CsRbCuF4 (Cmcm) / DFT-r2SCAN / cell volume per atom: 18 A^3/atom
hexagonal palladium monotelluride, -0.5% equibiaxial strain in (0001) / PBEsol+DMFT / largest screened d-shell local moment in the paramagnetic phase: 0.027 Bohr magnetons / maximum instantaneous local moment of a d shell: 0.748 Bohr magnetons / quasiparticle mass enhancement: 1.031
LiGdS2 (R-3m) / DFT-r2SCAN / compression modulus: 49 GPa
In4Al3Sb6As (R3m) / PET-OMAD-S (machine-learned potential) / heat of formation: -0.1 eV/atom
SrZrF6 (Cmme), Ta on Zr's site / r²SCAN with HSE06 band edges / unpaired electron count at charge +1: 0.00 / unpaired electron count at charge 0: 1 / unpaired electron count at charge -1: 2
Zn2Sn3O8 (P63mc) / r²SCAN shifted to the HSE06 gap / long-wavelength refractive index: 1.92 / high-frequency relative permittivity: 3.70 / optical constant n at 589 nm: 1.96 / double refraction at long wavelengths: 0.076 / birefringence value (Δn) at λ = 589 nm: 0.075 / Abbe number V_d: 31
C14H12N4O3S (P21) / r²SCAN+rVV10 / average electron effective mass: 22.00 m_e
CaPdZn2Si (Imm2) / DFT-r2SCAN / optical reflectivity R at 450 nm: 54 % / optical reflectivity R at 550 nm: 60 % / optical reflectivity R at 633 nm: 65 % / optical reflectivity R at 650 nm: 65 %
Cu2Co5O8 (P-3m1) / r²SCAN+U / maximum on-site magnetic moment: 2.10 Bohr magnetons / μ_0M_s: 0.38 T / absolute spin polarisation at the Fermi level: 100 % / energy of the lowest non-ferromagnetic order relative to the ferromagnetic state: 174.5 meV per magnetic atom
LiSbBr6 (C2/m) / r²SCAN+rVV10 shifted to the HSE06 gap / refractive index at 589 nm approximately along c*: 2.13 / refractive index for 589 nm light polarised at an angle of 4° to the a-axis: 2.26 / real part of the refractive index for E ∥ b at 589 nm: 2.46
hexagonal Al4SiC4 / DFT-r2SCAN / LTC in the direction of easiest heat flow at room temperature from the phonon Boltzmann equation at the r2SCAN level: 32.24 W/m-K / ratio of polycrystalline to single-crystal lattice thermal conductivity for 50 nm grains at room temperature in r2SCAN: 48.2 %
Tl2AgI3 (R-3) / r²SCAN+rVV10 / cell volume per atom: 34 A^3/atom; vs lab value: volume 34.87 Å³/atom (diffraction)
Co3IrSe8 (C2/m) / r²SCAN+rVV10 / D(E_F): 0.65 per eV per atom
AlAs (aluminium arsenide) / PBEsol, with the gap widened to HSE06's / electronic part of the relative permittivity after widening the bandgap to that of HSE06: 8.4 / static relative permittivity ε_r with the bandgap opened to match HSE06: 10.3
Pd2Pt4Sn (P1) / DFT-r2SCAN / heat of formation: -0.2 eV/atom
Ir2Si (Fm-3m) / DFT-r2SCAN / density of states N(E) averaged over approximately E_F ± 0.2 eV: 0.779 states/eV per atom / Fermi-surface average of v_F: 6.801 10⁵ m/s / G_VRH: 72.30 GPa / E_Hill: 199.5 GPa / elastic stiffness constant C11: 484.6 GPa / elastic stiffness constant C12: 171.0 GPa